We ran DFT-r2SCAN on Ta2WAu (Cmmm) and found that its electrons per atom (filled shells, Ta 5d) is 4.1, its band centre from the Fermi level (filled shells, Ta 5d) is -2.32 eV, its electrons per atom (filled shells, W 5d) is 4.9, its band centre from the Fermi level (filled shells, W 5d) is -2.60 eV, its electrons per atom (filled shells, Au 5d) is 9.5 and its band centre from the Fermi level (filled shells, Au 5d) is -5.43 eV.
When Bi6CaO20P4 (P-1) is calculated with r2SCAN+rVV10, the density is 7.03 g/cm³, the energy above competing phases is -26 meV/atom and the cohesive energy is 5.02 eV/atom.
We ran HSE06 with spin–orbit coupling on electrons in 1T-PtS2 (P-3m1) and found that its highest power factor over relaxation time (300 K) is 51 ×10¹⁰ W/(m K² s), its highest power factor over relaxation time (600 K) is 130 ×10¹⁰ W/(m K² s) and its highest power factor over relaxation time (900 K) is 190 ×10¹⁰ W/(m K² s).
We ran DFT-r2SCAN on CuFSeSr (P4/nmm) and found that its bulk modulus is 66 GPa.
We ran DFT-r2SCAN on Cr2V5W5 (C2/m) and found that its plasma frequency is 5.36 eV, its rms Fermi velocity is 5.01 ×10⁵ m/s, its resistivity times mean free path is 9.27 ×10⁻¹⁶ Ω m², its lowest plasma frequency is 4.88 eV, its highest plasma frequency is 5.83 eV and its resistivity times mean free path along best axis is 7.87 ×10⁻¹⁶ Ω m².
When Al on Si's site in Ca7NbSi4O17F (Pc) (site 2a at 0.03 0.43 0.45, in the growth that favours it most) is calculated with r2SCAN with HSE06 band edges, the formation energy with Fermi level in mid gap is 0.17 eV.
When Hf2CoAs2 (P63/mmc) is calculated with DFT-r2SCAN, the states at the Fermi level per eV per atom of its element (Hf 5d) is 0.33, the states at the Fermi level per eV per atom of its element (Co 3d) is 0.41, the states at the Fermi level per eV per atom of its element (As 4s) is 0.013 and the states at the Fermi level per eV per atom of its element (As 4p) is 0.056.
Experimentally, Ba2O4Ti (P21/c) has a formation enthalpy of -2243 kJ/mol. We ran DFT-r2SCAN on Ba2O4Ti (Fmm2) and found that its formation energy is -3.27 eV per atom.
We ran DFT-r2SCAN on Cr8B (P63mc) and found that its volume is 12.1 Å³ per atom.
We ran r2SCAN+rVV10 on melt-quenched amorphous Si34.5O58.3N7.2 (remark: a learned potential made the glass; the cells have voids) and found that its electronic dielectric constant is 2.34 and its static dielectric constant is 4.29.
When GeS3Te2Y6 (C2/m) is calculated with DFT-r2SCAN, the field gradient Vzz (Ge) is -1.00 ×10²¹ V/m², the field gradient's asymmetry (Ge) is 0.57, the quadrupole coupling size (Ge) is 4.73 MHz, the highest NQR line (Ge) is 0.768 MHz, the field gradient Vzz (Te) is 4.35 ×10²¹ V/m² and the field gradient's asymmetry (Te) is 0.00.
When GeI2Sr4Te (P2/m) is calculated with r2SCAN+rVV10 shifted to the HSE06 gap, the computed onset above band gap is 0.05 eV, the onset of direct absorption at 10 per μm is 1.75 eV, the direct absorption at 589 nm is 15 per μm and the efficiency of an ideal solar cell 0.5 μm thick by direct absorption is 15.7 %.